Computed values

At the DFT-r2SCAN level, YbFeOSe (P6_3mc) shows a magnetization M of 0.0 μ_B/atom.
According to DFT (LDA), U2Rh2Sn (P4/mbm) (+4.5% biaxial strain in the (001) plane) has a spin polarisation in the vicinity of the Fermi level of 61.20 % and a maximum local spin moment of 1.050 Bohr magnetons. When unstrained U2Rh2Sn (P4/mbm) is measured, the ordered moment is 0.5 μB (single crystal, for U, single-crystal neutron diffraction).